Compound & Symmetry & Case & Method & Remark & Result & experiment \\
\hline
tetragonal BeAg2SiS4 & #121 & - & BEEF-vdW & - & elastic tensor component C$_{33}$ 108.7 GPa; elastic tensor component C$_{44}$ 26.97 GPa; highest Γ-point phonon frequency of the simulation cell 571.0 1/cm; VRH Poisson's ratio 0.324; polycrystalline longitudinal sound velocity 4.926 km s⁻¹; speed of sound (shear waves, polycrystal) 2.516 km s⁻¹ & - \\
BaHfN2 & P4/nmm & interstitial Hf & r²SCAN with HSE06 band edges & further charges may be stable & trap level E$_{t}$ − E$_{v}$ (+3/+4) 2.19 eV; trap depth E$_{c}$ − E$_{t}$ (+3/+4) 0.10 eV; trap level E$_{t}$ − E$_{v}$ (+2/+3) 2.23 eV; trap depth E$_{c}$ − E$_{t}$ (+2/+3) 0.06 eV; trap level E$_{t}$ − E$_{v}$ (+1/+2) 2.26 eV; trap depth E$_{c}$ − E$_{t}$ (+1/+2) 0.02 eV & - \\
delafossite ScCuO$_{2}$ & R$\bar{3}$m, rhombohedral & +1.5% equibiaxial strain in (11$\bar{2}$0), other strain components zero & r²SCAN0 & - & calculated E$_{gap}$ 4.62 eV & unstrained ScCuO2 (3-layer polytype, R-3m): optical gap 3.88 eV (powder, UV-vis absorption spectra) \\
MgZnSi$_{2}$P$_{4}$ & Cm, monoclinic & - & PET-OMAD-S+D3(BJ) (machine-learned potential) & - & speed of sound (shear waves, polycrystal) 3.559 km s⁻¹; elastic-constant Debye temperature T$_{D}$ 442.1 K & - \\
Ti$_{3}$PtBe$_{8}$ & R3m, rhombohedral & - & DFT-r2SCAN & - & free-carrier plasma frequency 1.53 eV; Fermi velocity v$_{F}$ (rms) 1.76 ×10⁵ m/s; product of resistivity and mean free path 39.3 ×10⁻¹⁶ Ω m²; plasma frequency along the direction where it is lowest 1.03 eV; largest principal plasma frequency 1.72 eV; ρλ product along the best axis 30.9 ×10⁻¹⁶ Ω m² & - \\
Bi2NiRhO6 & P21/c & - & r²SCAN+U & - & m(Ni) 1.65 Bohr magnetons; m(Rh) -0.29 Bohr magnetons & - \\
Sc$_{3}$Zn$_{3}$N & Fd$\bar{3}$m, cubic & - & DFT-r2SCAN & - & bare Drude plasma energy 1.67 eV; lowest-energy plasmon 13.26 eV; plasmonic figure of merit −ε′/ε″ at 633 nm 0.27; percentage of solar radiation absorbed by an opaque slab 47 %; daylight transmission at 10 nm thickness 35 %; mean imaginary part of the interband dielectric function from 800 to 2500 nm 33 & - \\
CoPt7 & Fm-3m & - & DFT-r2SCAN & - & Bader partial charge averaged over Co sites 0.81 e; Bader partial charge averaged over Pt sites -0.12 e & - \\
EuIrSn$_{2}$ & Cmcm, orthorhombic & - & DFT-r2SCAN & - & average QTAIM atomic volume of Eu 20.0 Å^3; average QTAIM atomic volume of Ir 25.2 Å^3; average QTAIM atomic volume of Sn 23.7 Å^3 & - \\
CoRh$_{2}$Pd & R3m, rhombohedral & - & DFT-r2SCAN & - & density of states at the Fermi energy 0.96 per eV per atom & - \\
triclinic MnC6O6N2H6S2F6 & P-1, no. 2 & - & r²SCAN+U+rVV10 & - & Pugh's ductility index (B/G) 1.79; longitudinal speed of sound 3.28 km s⁻¹; transverse elastic wave velocity v$_{t}$ 1.85 km s⁻¹; average sound velocity 2.06 km s⁻¹; characteristic Debye temperature Θ 271 K; lower limit of lattice thermal conductivity 0.76 W m⁻¹ K⁻¹ & - \\
RuCu & - & (11-20) film, about 8 Å thick, with Ir for the outermost Ru & DFT-PBEsol & - & N(E) within ~0.2 eV of E$_{F}$ 1.219 states/eV per atom & - \\
Y5Hf3N8 & R-3m & - & DFT-r2SCAN & - & color coordinate L* 57; CIELAB red-green coordinate a* 60; b* value 30; colour coordinate C* (CIELAB) 67 & - \\
Sr$_{2}$AuCuP$_{2}$ & P$\bar{6}$m2, hexagonal & fixed Sr$_{2}$NiCuP$_{2}$ cell & PET-OMat-S (machine-learned potential) & - & elastic tensor component C$_{44}$ 42.39 GPa; VRH Poisson's ratio 0.287; polycrystalline longitudinal sound velocity 4.899 km s⁻¹; speed of sound (shear waves, polycrystal) 2.677 km s⁻¹; elastic-constant Debye temperature T$_{D}$ 324.6 K & - \\
BiSe$_{2}$ & C2/m, monoclinic & - & HSE06+D3 & - & V/N 25.7 Å^3/atom & - \\
K$_{4}$Re$_{2}$OCl$_{10}$ & I4/mmm, tetragonal & - & r²SCAN+rVV10 & - & elastic stiffness constant C$_{11}$ 37.1 GPa; elastic stiffness constant C$_{12}$ 8.3 GPa; elastic stiffness constant C$_{13}$ 13.7 GPa; elastic stiffness constant C$_{33}$ 42.5 GPa; elastic stiffness constant C$_{44}$ 13.3 GPa; elastic stiffness constant C$_{66}$ 6.6 GPa & - \\
Sc4MgZn & P4/mmm & - & DFT-r2SCAN & - & heat of formation -0.14 eV atom⁻¹ & - \\
ZrPt$_{6}$Al & P4/mmm, tetragonal & - & rMS-RPBEl & - & N(E) within ~0.2 eV of E$_{F}$ 0.491 states/eV per atom & - \\
LaSe (100) (Fm$\bar{3}$m) contact on HfO$_{2}$ (001) (Pbca) & - & - & r²SCAN+rVV10 with HSE06 band edges & this method failed a lab check: a barrier's change between two metals on one substrate & E$_{c}$ − E$_{F}$ at the interface 0.668 eV; E$_{F}$ − E$_{v}$ at the interface 5.34 eV & - \\
La$_{2}$HfO$_{5}$ (010) surface & P2$_{1}$/c, monoclinic & - & DFT-r2SCAN & - & surface formation energy 1.08 J m-2 & - \\
MoRh$_{6}$In & P4/mmm, tetragonal & - & DFT-r2SCAN & - & partial DOS of Mo 4d states at E$_{F}$ per eV and Mo atom 0.61; partial DOS of Rh 4d states at E$_{F}$ per eV and Rh atom 0.66; partial DOS of In 5s states at E$_{F}$ per eV and In atom 0.068; partial DOS of In 5p states at E$_{F}$ per eV and In atom 0.13 & - \\
KNbS$_{2}$ & P6$_{3}$/mmc, hexagonal & temp. 600 K & DFT-r2SCAN & - & lattice thermal conductivity κ$_{L}$ in the a direction 7.0 W m⁻¹ K⁻¹; lattice thermal conductivity along the b axis 7.0 W m⁻¹ K⁻¹; lattice thermal conductivity along [001] 2.8 W m⁻¹ K⁻¹ & - \\
TlCdI$_{3}$ & Pnma, orthorhombic & - & r²SCAN+rVV10 & - & G-modulus 9.7 GPa; Young's modulus 25.5 GPa; ν 0.31; density 6.44 g/cm^3; bulk modulus under hydrostatic loading 22.3 GPa; universal elastic anisotropy (A$_{U}$) 0.68 & - \\
chalcopyrite AgGaSe$_{2}$ & I$\bar{4}$2d, tetragonal & Mg-for-Ga substitution (Mg$_\text{Ga}$), under the most favorable growth conditions for the defect & r²SCAN with HSE06 band edges & further charges may be stable & ΔH$_{f}$ (E$_{F}$ = E$_{VBM}$ + E$_{g}$/2) 0.27 eV & - \\